Zr2MoN (Immm) | LAK | electronic density of states near the Fermi level (within about 0.2 eV) 0.667 states/eV per atom | mean Fermi velocity ⟨vF⟩ 2.893 10⁵ m/s
tetragonal UCu2Ge2(100) surface (I4/mmm, no. 139), 4.0 Å thick film | DFT (PBEsol) | electronic density of states near the Fermi level (within about 0.2 eV) 1.535 states/eV per atom | degree of spin polarisation around EF 76.14 % | maximum atom-resolved spin moment 2.258 μB
full-Heusler MnRu2Sn | r2SCAN meta-GGA (remark: not the ground state) | electronic density of states near the Fermi level (within about 0.2 eV) 0.788 states/eV per atom | mean Fermi velocity ⟨vF⟩ 3.091 10⁵ m/s | degree of spin polarisation around EF 83.83 % | maximum atom-resolved spin moment 3.607 μB [experimental value: ordered moment = 3.4 μB (for Mn, 15 K, neutron powder diffraction)]
rhombohedral Hf3Al2B4 (R32, no. 155) | DFT-LDA | electronic density of states near the Fermi level (within about 0.2 eV) 0.126 states/eV per atom
tetragonal WAsBi (I4/mmm, no. 139), lattice parameters set to WSbBi values | rev-vdW-DF2 | electronic density of states near the Fermi level (within about 0.2 eV) 0.640 states/eV per atom
orthorhombic molybdenum boron carbide(100) surface (Cmcm, no. 63), 7.7 Å thick film | r2SCAN meta-GGA | electronic density of states near the Fermi level (within about 0.2 eV) 0.507 states/eV per atom
cubic Sr3InO (Pm-3m, no. 221) | optB88-vdW | electronic density of states near the Fermi level (within about 0.2 eV) 0.975 states/eV per atom
trigonal MoAlSi (P3212, no. 153) | rSCAN | electronic density of states near the Fermi level (within about 0.2 eV) 0.509 states/eV per atom
orthorhombic Ti5Cr (Cmmm, no. 65) | r²SCAN+rVV10 | electronic density of states near the Fermi level (within about 0.2 eV) 1.117 states/eV per atom
Nb2Se (P4/nmm), -1% biaxial strain in the (001) plane | GFN1-xTB (tight binding) (remark: doubtful: it relaxed to a cell whose proportions differ from the given one's by over 8%) | electronic density of states near the Fermi level (within about 0.2 eV) 1.208 states/eV per atom | strain-induced change in total energy 1.328 meV per atom | mean biaxial stress (tension positive) -1.407 GPa
SrMgTiPt2 (I-4m2) | DFT (PBEsol) | electronic density of states near the Fermi level (within about 0.2 eV) 0.908 states/eV per atom | G_VRH 28.60 GPa | VRH Young's modulus 78.00 GPa | second-order elastic constant C11 120.7 GPa | second-order elastic constant C12 74.76 GPa | second-order elastic constant C13 81.61 GPa
tetragonal HfTiZr4Si4 (P4/m, no. 83), (001) biaxial strain, ε = -2% | MGGAC | electronic density of states near the Fermi level (within about 0.2 eV) 0.831 states/eV per atom
Zr4PtCu (P4/mmm), (110) surface, 9.3 Å film | r2SCAN meta-GGA | electronic density of states near the Fermi level (within about 0.2 eV) 0.941 states/eV per atom
τ-manganese aluminum, +1% uniaxial strain parallel to [100] | r²SCAN+SOC | electronic density of states near the Fermi level (within about 0.2 eV) 0.520 states/eV per atom | maximum atom-resolved spin moment 2.830 μB | largest orbital moment magnitude on any atom 0.013 μB [experimental value: unstrained MnAl (τ, P4/mmm): ordered moment = 1.94 μB (for Mn)]
tetragonal Ti2Ir2NiCuAl2 (P-4m2, no. 115) | DFT (PBEsol) | electronic density of states near the Fermi level (within about 0.2 eV) 0.770 states/eV per atom | G_VRH 58.28 GPa | VRH Young's modulus 159.6 GPa | second-order elastic constant C11 321.8 GPa | second-order elastic constant C12 99.16 GPa | second-order elastic constant C13 190.1 GPa
SrNiRuGe2 (I-4m2), +1.5% biaxial strain in the (001) plane | r²SCAN+rVV10 | electronic density of states near the Fermi level (within about 0.2 eV) 0.394 states/eV per atom | strain-induced change in total energy 4.643 meV per atom | mean biaxial stress (tension positive) 2.668 GPa
tetragonal Ti3AuIn2 (P4/mmm, no. 123), (001) plane strained biaxially by +3%, remaining dimensions unchanged | DFT-LDA | electronic density of states near the Fermi level (within about 0.2 eV) 0.998 states/eV per atom
tetragonal TiW8 (I4/mmm, no. 139) | DFT-LDA | electronic density of states near the Fermi level (within about 0.2 eV) 0.371 states/eV per atom
tetragonal Pd2C (I4/mcm, no. 140), lattice parameters set to Pd2B values | HSE06 hybrid DFT | electronic density of states near the Fermi level (within about 0.2 eV) 0.228 states/eV per atom
orthorhombic Mn2Fe3Pt2Ni (Pmm2, no. 25), external pressure of 3 GPa | r2SCAN meta-GGA (remark: not the ground state) | electronic density of states near the Fermi level (within about 0.2 eV) 0.594 states/eV per atom | degree of spin polarisation around EF -49.69 % | maximum atom-resolved spin moment 3.885 μB
Rh4Ir2In2BC (I4/mmm), on the lattice of Rh4Ni2In2BC | DFT (PBEsol) | electronic density of states near the Fermi level (within about 0.2 eV) 0.466 states/eV per atom
tetragonal ZrIr6Al (P4/mmm, no. 123), +2% uniaxial strain parallel to [001] | HSE06 hybrid DFT | electronic density of states near the Fermi level (within about 0.2 eV) 0.575 states/eV per atom | strain-induced change in total energy 4.390 meV per atom | uniaxial stress (+ tensile, − compressive) 5.016 GPa
La6NiSn2 (Fm-3m), (111) surface, 17.6 Å film | DFT-LDA | electronic density of states near the Fermi level (within about 0.2 eV) 1.135 states/eV per atom
cubic HfTaNbIr (F-43m, no. 216) | HSEsol+SOC | electronic density of states near the Fermi level (within about 0.2 eV) 0.604 states/eV per atom | mean Fermi velocity ⟨vF⟩ 4.275 10⁵ m/s